Simulation summary

DFT-HSE06 predicts that AcGa3(BO3)4 [R32] has a computed band gap of 6.24 eV. In experiments on OsAs2 (Pnnm), the optical gap is 0.9 eV (298 K, approximate, diffuse reflectance). LAK gives omeiite (OsAs2) a computed band gap of 0.92 eV. DFT-HSE06 gives Na2VO2(PO4) [P21/c] a computed band gap of 5.04 eV. DFT-HSE06 gives HgMn3Cl8 [R-3m] a computed band gap of 3.26 eV. DFT-HSE06 predicts that NbOIBr2 [C2] has a computed band gap of 1.96 eV. DFT-HSE06 predicts that Hg2InAlCl4 [Cm] has a computed band gap of 1.00 eV. DFT-HSE06 gives V4Pd [Fmmm] a computed band gap of 0.00 eV. DFT-r2SCAN predicts that Ti6AlSi [P-6m2] has a computed band gap of 0.00 eV. DFT (LDA) predicts that Ca2CdAl7 [P4mm] has a computed band gap of 0.00 eV. DFT-PBEsol predicts that Hf3CdC2 [P63/mmc] (+1.6% equibiaxial strain in (11-20)) has a computed band gap of 0.00 eV. HSE06+D3(BJ) gives WMo2S5Te [P3m1] a computed band gap of 0.39 eV. Measurements on GeAs (monoclinic layered, C2/m) find a band gap of 0.8 eV (single crystal, 77 K, scanning tunnelling spectroscopy). DFT-r2SCAN gives GeAs (germanium arsenide) [I4mm] a computed band gap of 0.00 eV. HSE03 predicts that Ti2Pt [I4/mmm] has a computed band gap of 0.00 eV. evGW0 gives AgAlSiTe4 [I-4] a computed band gap of 2.18 eV. DFT-HSE06 gives InGa6Sb7 [R3m] a computed band gap of 0.43 eV. DFT (LDA) gives VMnZn [I4mm] a computed band gap of 0.00 eV.